scandium arsenide Sc$_{3}$As$_{2}$ [P4/m, tetragonal] by r2SCAN meta-GGA => cell volume per atom 21 Å3/atom; vs experimental value: Sc3As2 (Pnma): volume = 20.49 Å³/atom (diffraction)
Zr$_{2}$Pd$_{2}$Bi intermetallic [P4/mbm, tetragonal] by r2SCAN meta-GGA => bare Drude plasma energy 3.35 eV, lowest bare plasma energy over all polarisations 2.52 eV, lowest plasmon energy 14.61 eV, total solar absorptance of an opaque surface 40 %, luminous transmittance of a 10 nm thick film 16 %, hyperbolic spectral bandwidth Δ(ħω) 0.00 eV
glassy zirconium-oxygen (33.3 at.% Zr and 66.7 at.% O), $\mathrm{Mg_{i}}$ defect, mean over sites, Fermi level at the valence band's top, against hcp Mg by r2SCAN meta-GGA (remark: the same calculation in HSE06 failed its lab check; a learned potential made the glass) => defect formation energy E$_{f}$ in the +2 charge state -6.55 eV, defect formation energy E$_{f}$ in the +1 charge state -3.05 eV, defect formation energy E$_{f}$ in the 0 charge state 0.69 eV
Na2MnSnSe4 [I-4] by DFT-LDA => magnetic moment per atom 0.0 μ_B/atom
silver aluminum telluride AgAlTe$_{2}$ [I-42d, tetragonal], temperature: 600, bands: hse06, carriers: holes, doping: 19 by strained cells' levels (r2SCAN, without spin-orbit coupling) => valence-band deformation potential 1.9 eV
strontium vanadium oxide SrV$_{4}$O$_{9}$ [P4/n, tetragonal], Sr 3d5/2 core level by HSE06 hybrid DFT => binding energy below the valence band edge 130.27 eV
Ga$_{4}$As$_{3}$P [P-43m, cubic], p-type carriers by r2SCAN + spin-orbit coupling => maximum PF/τ at 300 K 9.2 ×10¹⁰ W/(m K² s), maximum PF/τ at 600 K 33 ×10¹⁰ W/(m K² s), maximum PF/τ at 900 K 65 ×10¹⁰ W/(m K² s)
LiAlI4 [I-4], -1% biaxial strain in the (100) plane by r2SCAN meta-GGA => ΔE vs. the undeformed cell 0.367 meV/atom, direction-averaged in-plane stress σ$_{ip}$ (positive for tension) -0.145 GPa